Simulation summary

r2SCAN predicts that Sr₂VNbO₆ [C2/m] (opposite spins on successive (001) layers) (remark: doubtful: it includes the strain energy of another functional's geometry) has an energy relative to the ferromagnetically initialized configuration of -105.2 meV per V atom.
r2SCAN predicts that Y₈C₃NSe₄ [R3̄m] (remark: metallic, and in good metals electrons carry most of the heat) has a bulk/shear modulus ratio of 1.44, a longitudinal elastic wave velocity (v_l) of 6.04 km s⁻¹, a transverse wave speed c_T of 3.63 km s⁻¹, a Debye velocity of 4.01 km s⁻¹, a Debye temperature of 441 K and a minimum lattice thermal conductivity of 1.0 W/(m·K).
r2SCAN predicts that Na₃NpO₄(OH)₂ [Fdd2] has a strongest infrared line wavenumber of 675 cm-1, an intensity of the strongest IR band of 1262 km/mol, a total infrared intensity of 5863 km/mol and a wavenumber of the highest-lying longitudinal polar phonon of 3665 cm-1.
r2SCAN+rVV10 and r2SCAN predicts that AlGeTe [R-3m] has a strongest infrared line wavenumber of 266 cm-1, an intensity of the strongest IR band of 383 km/mol, a total infrared intensity of 453 km/mol and a wavenumber of the highest-lying longitudinal polar phonon of 405 cm-1.
r2SCAN predicts that W3In [P4/nmm] has an E_form of 0.0 eV/atom.
r2SCAN+rVV10 gives LaInO₃ (001) [Pnma]/SrZrO₃ (110) [Pm3̄m] a work of separation of 2.96 J/m2, a shortest nearest-neighbor distance across the interface of 2.10 Å and an interface dipole of -0.115 eV.
r2SCAN predicts that cubic BaFeO₃ (remark: without LO-TO splitting) has a highest Γ-point phonon frequency of 449 cm-1.
r2SCAN gives ordered Ba₀.₇₅Ca₀.₂₅Zn₂ [P3m1] an interband ε_2 at 0.5 eV of 67, an interband ε_2 at 0.75 eV of 47, an interband ε_2 at 1 eV of 48, an interband ε_2 at 1.25 eV of 35, an interband ε_2 at 1.5 eV of 24 and an interband ε_2 at 2 eV of 21.
r2SCAN predicts that Sr₄Zn₃Al₃Si₁₇ [R3c] has an E_form of -0.2 eV/atom.
HSE06 predicts that LiAgCuTaTe₄ [P222] has a mean atomic volume of 32 Å3/atom.
MS-PBEl predicts that a neutral Ge vacancy in NbWGeSi3 [P4mm] (24-atom cell, from the pure elements) (remark: doubtful: it includes the strain energy of another functional's geometry) has a defect formation energy of 3.0 eV.
HSE06 gives MgNi₂Ga [P4/mmm] (in the unit cell of MgPd₂Ga) a calculated electronic band gap of 0.0 eV.
r2SCAN gives Y₃Te₄ [I4/mmm] an elongation of the equilibrium morphology of 1.34, a flatness of the Wulff polyhedron of 1, a Wulff area fraction of the main facet family of 71 %, a weighted surface energy γ̄ (Wulff shape) of 0.403 J/m2, a formation energy of a 5-nanometer particle of -1.512 eV/atom and a Wadell sphericity of the Wulff polyhedron of 0.80.
r2SCAN predicts that ZnO [Pbca] has a Zn 3d orbital occupancy per atom of 9.9, a normalized first moment of the occupied Zn 3d projected density of states about the VBM of -4.65 eV, an O 2p orbital occupancy per atom of 5.4 and a normalized first moment of the occupied O 2p projected density of states about the VBM of -3.11 eV.
r2SCAN+rVV10 predicts that Fm-3m Cu(111) on C2/c SrGeO3(10-1) (remark: this method failed a lab check: work of separation) has a work of separation of 0.717 J/m2.
PBEsol gives Nb₃Au₂ [I4/mmm] (+2.4% equibiaxial strain in (001)) a mean atomic volume of 18 Å3/atom. In experiments on unstrained Nb3Au2 (I4/mmm), the volume is 17.34 Å³/atom (diffraction).
r2SCAN+rVV10 with HSE06 band edges predicts that a magnesium-on-cadmium antisite defect (MgCd) in ordered Mg₀.₄Cd₀.₆Se [I4̄m2] (Wyckoff 2a (0, 0, 0), at the chemical potential limit that most favors the defect) has a midgap formation energy of 0.01 eV.
r2SCAN+rVV10 gives Ti₂AlC (0001) [P6₃/mmc]/Cu₂CdGeSe₄ (103) [I4̄2m] (remark: this method failed a lab check: work of separation) a work of separation of 3.41 J/m2.
r2SCAN predicts that RbMg(CO₃)F [P6̄2m] has a Rb c-axis RMS displacement at 298 K of 0.113 Å, an rms displacement of Rb perpendicular to c at 298 K of 0.123 Å, a Mg c-axis RMS displacement at 298 K of 0.086 Å, an rms displacement of Mg perpendicular to c at 298 K of 0.085 Å, a C c-axis RMS displacement at 298 K of 0.103 Å and an rms displacement of C perpendicular to c at 298 K of 0.083 Å.
r2SCAN+rVV10 predicts that the monolayer arsenene/Mg (101̄0) interface has an unrelaxed interfacial cleavage energy of 0.545 J/m2, a height of the monolayer above the substrate surface of 2.64 Å and a contact work function of 3.836 eV.
MACE-MPA-0+D3(BJ) (machine-learned potential) gives In₆AlP₅Sb₂ [R3m] a mean atomic volume of 27 Å3/atom.
r2SCAN predicts that Mg₃GaN [Pm3̄m] (remark: without scattering by electrons; metallic, and in good metals electrons carry most of the heat; the lattice part leaves out scattering by electrons, so may be too high) has an electron thermal conductivity k_e at 300 K (WF law) of 55.00 W/(m·K), a BTE-calculated LTC along the a axis at 300 K using r2SCAN of 7.93 W/(m·K), a r2SCAN lattice thermal conductivity κ_L in the b direction at 300 K from the phonon Boltzmann equation of 7.93 W/(m·K), a lattice thermal conductivity along [001] at 300 K obtained by solving the BTE with r2SCAN force constants of 7.93 W/(m·K), an isotopically pure average lattice thermal conductivity at 300 K (r2SCAN, BTE) of 8.27 W/(m·K) and a lattice thermal conductivity along the most conductive direction at 300 K (BTE, r2SCAN) of 7.93 W/(m·K).
r2SCAN+rVV10 predicts that XeNO₃F [P2₁/c] has a bulk modulus B of 16 GPa.
r2SCAN predicts that Sc₃FeCo₈ [R3m] has an E_form of -0.2 eV/atom.